When UNS (P4/nmm) (compare: unasked) is calculated with LDA, the volume in LDA is 14.74 Å³ per atom, the formation energy in LDA is -1.654 eV per atom and the largest moment on an atom in LDA is 0.73 μB.
When Cu₂KSe₂ (I4/mmm, No. 139) (compare: unasked) is calculated with LDA, the volume in LDA is 19.64 Å³ per atom and the formation energy in LDA is -0.546 eV per atom. As measured, Cu2KSe2 (Fmmm) has a volume of 21.91 Å³/atom (diffraction).
When AcAuN (C2/m, No. 12) (compare: mixture) is calculated with LDA, the volume in LDA is 20.96 Å³ per atom and the formation energy in LDA is -0.868 eV per atom.